First-principles data

[HSE] Mg5ZnO6 (Cm), neutral O vacancy (site 5 of 6), 36-atom cell: calculated widest gap near the Fermi level = 2.456 eV, calculated gap between filled and empty levels = 2.456 eV
[GFN1-xTB (tight binding)] β-silicon nitride (P6_3/m), S-for-N substitution (site 1 of 2), site fraction 1/16: calculated widest gap near the Fermi level = 3.387 eV, calculated gap between filled and empty levels = 0.000 eV [measured: undoped Si3N4 (amorphous): band gap 5.0 eV (298 K)]
[HSEsol] ZnMgSiO4 (I2_12_12_1), In-for-Zn substitution, site fraction 1/4 (remark: doubtful: the moment doesn't fit the electron count, so bands are partly filled on this k-mesh): calculated widest gap near the Fermi level = 3.586 eV, calculated gap between filled and empty levels = 0.000 eV, net spin moment of the cell = 0.724 μB, largest spin moment on one atom = 0.273 μB
[r²SCAN] ordered ZnS0.6Te0.4 (C2): calculated widest gap near the Fermi level = 2.035 eV, calculated gap between filled and empty levels = 2.035 eV
[r²SCAN] ordered MgSn0.5Si0.5N2 (I-4): calculated widest gap near the Fermi level = 2.486 eV, calculated gap between filled and empty levels = 2.486 eV
[HSE06@PBE] ordered In0.5Ga0.5S0.5Se0.5, 2D slab: calculated widest gap near the Fermi level = 2.411 eV, calculated gap between filled and empty levels = 2.411 eV
[PBE+D3(BJ)] GeSi2N4 (Pm), neutral Si vacancy (site 3 of 4), 28-atom cell (remark: doubtful: the moment doesn't fit the electron count, so bands are partly filled on this k-mesh): calculated widest gap near the Fermi level = 2.858 eV, calculated gap between filled and empty levels = 0.000 eV
[vdW-DF2] ordered Cd0.4Hg0.4Zn0.2Te (Cm), Bi-for-Cd substitution (site 2 of 2), site fraction 1/6: calculated widest gap near the Fermi level = 0.325 eV, calculated gap between filled and empty levels = 0.000 eV
[GGA-PBEsol] scandium tantalate (ScTaO4) (Pc), neutral vacancy on the Ta sublattice, 24 atoms per supercell: calculated widest gap near the Fermi level = 2.514 eV, calculated gap between filled and empty levels = 0.611 eV
[mBJ] Hf2GeSiO8 (I-4), Ta substituting for Hf (site 2 of 2), 1 in 4: calculated widest gap near the Fermi level = 3.698 eV, calculated gap between filled and empty levels = 1.901 eV
[HSE] ordered WS1.5Se0.5 (C2/m), Cr-for-W substitution (next to 4 S and 2 Se), site fraction 1/8 (remark: doubtful): calculated widest gap near the Fermi level = 1.072 eV, calculated gap between filled and empty levels = 1.072 eV
[HSE06@PBE] rock-salt sodium iodide: calculated widest gap near the Fermi level = 4.632 eV, calculated gap between filled and empty levels = 4.632 eV [measured: optical gap 5.6 eV (lowest absorption peak)]
[DFT-LDA] ordered GaSe0.75S0.25 (Imm2), neutral Se self-interstitial, 32 atoms per supercell (remark: doubtful: the cells may differ in a second way, such as a distortion that only some of them made, so their differences needn't come from the stated change): calculated widest gap near the Fermi level = 0.724 eV, calculated gap between filled and empty levels = 0.724 eV
[HSE03] wolframite-type manganese molybdate (remark: not the ground state): calculated widest gap near the Fermi level = 1.074 eV, calculated gap between filled and empty levels = 1.074 eV, largest spin moment on one atom = 4.423 μB
[r2SCAN+rVV10] PtSnS4 (P2/m), neutral S self-interstitial, 24 atoms per supercell: calculated widest gap near the Fermi level = 0.325 eV, calculated gap between filled and empty levels = 0.325 eV
[r2SCAN+D3(BJ)] MoW2S5Se, neutral vacancy on the W sublattice (next to 5 S and 1 Se) in a sheet, 27 atoms per supercell: calculated widest gap near the Fermi level = 0.643 eV, calculated gap between filled and empty levels = 0.175 eV
[HSE] La2O3 (P-3m1), neutral O vacancy (4-fold site), under -1% of biaxial strain in the (0001) plane, 30-atom cell: calculated widest gap near the Fermi level = 3.967 eV, calculated gap between filled and empty levels = 1.128 eV [measured: undoped La2O3 (P-3m1): band gap 5.5 eV (optical edge)]
[GGA-PBE] ordered Ge1.5Si1.5N4 (R-3m), Al-for-Ge substitution, site fraction 1/6 (remark: doubtful: the moment doesn't fit the electron count, so bands are partly filled on this k-mesh): calculated widest gap near the Fermi level = 1.623 eV, calculated gap between filled and empty levels = 0.000 eV
[HSE06@PBE] Cd3SSe2 (I-4m2): calculated widest gap near the Fermi level = 1.580 eV, calculated gap between filled and empty levels = 1.580 eV
[HSE06@PBE] ordered Hf0.75Zr0.25O2 (P1), neutral vacancy on the O sublattice (site 1 of 8), 24 atoms per supercell: calculated widest gap near the Fermi level = 3.214 eV, calculated gap between filled and empty levels = 2.135 eV
[HSE] AlScLa2O6 (R-3): calculated widest gap near the Fermi level = 6.191 eV, calculated gap between filled and empty levels = 6.191 eV
[r²SCAN] ordered Sn0.5Ge0.5S (Pmn2_1), Se-for-S substitution (next to 3 Sn), site fraction 1/16: calculated widest gap near the Fermi level = 0.957 eV, calculated gap between filled and empty levels = 0.957 eV